At the PET-OMAD-S (machine-learned potential) level, trigonal Ta3V3CN2 (space group P3m1) shows a shear modulus (VRH average) of 97.59 GPa, an E_VRH of 257.9 GPa, a C11 of 419.1 GPa, a C12 of 131.0 GPa, a C13 of 166.3 GPa and a C33 of 404.1 GPa.
According to r²SCAN, SrRh5P3 (space group Cmcm) has a real part of the dielectric function at 633 nm of 4.8 and an optical dielectric constant (imaginary part, 633 nm) of 23.
According to r²SCAN, tetragonal NiRh5Pt4 (space group P4/mmm) has a saturation magnetisation μ_0M_s of 0.076 T and a spin polarization at the Fermi level of -8 %.
According to PET-OMat-S+D3(BJ) (machine-learned potential), trigonal Cd4Zn4S7Se (space group P3m1) has a C44 of 15.73 GPa, a Hill-averaged Poisson ratio of 0.354, a vL (polycrystal) of 4.411 km s⁻¹, a polycrystalline transverse sound velocity of 2.096 km s⁻¹ and a Debye temperature from elastic constants of 248.3 K.
According to HSE06+SOC, holes in Ca2TiO4 (space group Fddd) has a maximum S²σ/τ at 300 K of 17 ×10¹⁰ W/(m K² s), a maximum S²σ/τ at 600 K of 22 ×10¹⁰ W/(m K² s) and a maximum S²σ/τ at 900 K of 24 ×10¹⁰ W/(m K² s).
According to HSE06, LaAg3S3 (space group R-3) has a net magnetization of 0.00 μB per atom.
According to r²SCAN, Ba6Pt2Ag (space group R3) has a Ba 5d partial density of states at the Fermi level per eV per Ba atom of 0.84, a Pt 5d partial density of states at the Fermi level per eV per Pt atom of 0.071 and an Ag 4d partial density of states at the Fermi level per eV per Ag atom of 0.016.
According to r²SCAN, orthorhombic GeSi3 (space group Cmme) has a ΔEf of 0.12 eV per atom.
At the r2SCAN with HSE06's shift level, amorphous Ge37Se49Te14 (remark: a learned potential made the glass) shows an index of refraction at 1550 nm of 2.994.
According to r²SCAN, zinc-blende beryllium oxide has a Be–O nearest-neighbor distance of 1.64 Å.
According to PBEsol, tetragonal VPd2Au (space group P4/mmm) has a C13 of 161.7 GPa, a C33 of 263.5 GPa, a C44 of 78.12 GPa, a polarization-averaged intraband plasma energy of 6.083 eV, a Drude plasma frequency for light polarized in the basal plane of 6.539 eV and a c-axis Drude plasma frequency of 5.050 eV.
According to PBEsol, trigonal BaCd2P2 (space group P-3m1) has a volume per atom of 24.8 Å³ per atom.
According to r²SCAN, Mg2Pd4Sn3 (space group C2/m) has an absorptive part ε2 of the interband dielectric function averaged from 800 to 2500 nm of 31.
At the PET-OMAD-S (machine-learned potential) level, orthorhombic MgCd2Al (space group Cmcm) shows a volume per atom of 20.0 Å³ per atom.
According to r2SCAN+SOC, holes in trigonal Rb3Er(PO4)2 (space group P-3m1) (remark: The holes are so heavy that they may hop rather than move in bands, which the calculation assumes) has a thermopower at 600 K for a doping level of 1e+18 cm⁻³ of 840 μV K⁻¹, a thermopower at 600 K for a doping level of 1e+19 cm⁻³ of 642 μV K⁻¹, a thermopower at 600 K for a doping level of 1e+20 cm⁻³ of 443 μV K⁻¹ and a thermopower at 600 K for a doping level of 1e+21 cm⁻³ of 244 μV K⁻¹.
According to r2SCAN+rVV10, brookite titanium dioxide (space group Pbca) has a volume per atom of 10.7 Å³ per atom. As measured, it has a volume of 10.72 Å³/atom (diffraction).